Calculated properties

When ScPtP (space group F-43m, cubic) is calculated with TM, the V/N is 17.8 Å3/atom.
When Ca3Zn11 (space group Immm) is calculated with PBEsol, the V/N is 17.6 Å3/atom.
When Hf₂Ti₂PdCu (space group Cmm2, orthorhombic) (2 + 2 superlattice) is calculated with MACE-MPA-0 (machine-learned potential), the V/N is 17.5 Å3/atom.
When HfFe6Ge6-type LuV₆Sn₆ is calculated with r²SCAN, the V/N is 18.2 Å3/atom.
We ran AM05 on beta-CuAlO₂ and found that its V/N is 10.9 Å3/atom. As measured, CuAlO2 (R-3m) has a volume of 10.04 Å³/atom (diffraction).
We ran r²SCAN on Ru₃Ge₇ (space group Im-3m, cubic) and found that its V/N is 16.3 Å3/atom.
When CdZn₄SeTe₄ (space group Imm2, orthorhombic) is calculated with vdW-DF3-opt2, the V/N is 28.6 Å3/atom.
We ran r2SCAN+U+rVV10 on Ni(NO₃)₂ (space group P-1, triclinic) and found that its V/N is 11.2 Å3/atom. In experiments on Ni(NO3)2 (Pa-3), the volume is 10.85 Å³/atom (diffraction).
When Ta₃W₃SiGe₂ (space group P-6, hexagonal) is calculated with r2SCAN-L, the V/N is 15.9 Å3/atom.
When PtAu4Zn5 (space group P4/mmm) is calculated with r²SCAN, the V/N is 15.3 Å3/atom.
When Li₂Pr₂Ge₃ (space group Cmcm, orthorhombic) is calculated with r²SCAN, the V/N is 21.0 Å3/atom. Measurements on Li2Pr2Ge3 (Cmcm) find a volume of 20.53 Å³/atom (200 K, diffraction).
We ran HSE06 on K5Cu7O6 (space group Immm) and found that its V/N is 19.5 Å3/atom.
We ran PET-OMat-S (machine-learned potential) on BaIn₂Ga₂ (space group I4/mmm, tetragonal) (at 2 GPa) and found that its V/N is 25.7 Å3/atom.
We ran r²SCAN on Mo₇Cr (space group R-3m, rhombohedral) and found that its V/N is 15.3 Å3/atom.
When Ba₂Ag₂SnSe₄S (space group Cm, monoclinic) is calculated with PET-OMAD-S (machine-learned potential), the V/N is 25.5 Å3/atom.
When Y₁₂Ni₆Ag (space group Im-3, cubic) is calculated with r²SCAN, the V/N is 24.0 Å3/atom.
We ran HSE06 on CoV (space group Pm-3m, cubic) and found that its V/N is 12.3 Å3/atom.
We ran BEEF-vdW on In₂Al₂N₃P (space group Cm, monoclinic) and found that its V/N is 15.6 Å3/atom.
When CaMg₇Zn₁₆As₁₆ (space group C2/m, monoclinic) is calculated with r2SCANh, the V/N is 19.2 Å3/atom.
When Cs₂PtI₆ (space group Fm-3m, cubic) (-0.75% biaxial strain in the (111) plane) is calculated with PBEsol, the V/N is 39.5 Å3/atom. When unstrained Cs2PtI6 (Fm-3m) is measured, the volume is 40.73 Å³/atom (diffraction).
When ThCo9Si2 (space group I41/amd) is calculated with r²SCAN, the V/N is 12.5 Å3/atom.
We ran r²SCAN on Cd₃HgS₂Te₂ (space group P3m1, trigonal) (at 6 GPa) and found that its V/N is 27.3 Å3/atom.
When MgScNO (space group P4/mmm, tetragonal) (at 6 GPa) is calculated with WC, the V/N is 10.2 Å3/atom.
We ran r2SCAN+rVV10 on CH5N5O (space group Fdd2) and found that its V/N is 8.6 Å3/atom.
When Na₃Dy₂SbTe₆ (space group C2/m, monoclinic) is calculated with r2SCAN+rVV10, the V/N is 31.1 Å3/atom.
We ran r²SCAN on Na₂B₂₉ (space group Imm2, orthorhombic) and found that its V/N is 8.0 Å3/atom. Experimentally, Na2B29 (Cm) has a volume of 8.24 Å³/atom (diffraction).
We ran r²SCAN on FrCuH₄ (space group C2/m, monoclinic) and found that its V/N is 19.3 Å3/atom.
When NaAuBaSe₂ (space group P2/c, monoclinic) is calculated with optPBE-vdW, the V/N is 30.6 Å3/atom.
When InAl₂NAs₂ (space group P3m1, trigonal) (-1% biaxial strain in the (0001) plane) is calculated with PBEsol, the V/N is 19.8 Å3/atom.
We ran MACE-MPA-0 (machine-learned potential) on Hf2Ti2Ru (space group R-3m) and found that its V/N is 17.9 Å3/atom.
When Mo₂SSe₃ (space group P2₁/m, monoclinic) is calculated with HSE06+D3, the V/N is 19.5 Å3/atom.
When MnTiO₄ (space group P2/c, monoclinic) is calculated with r2SCAN+U, the V/N is 9.7 Å3/atom.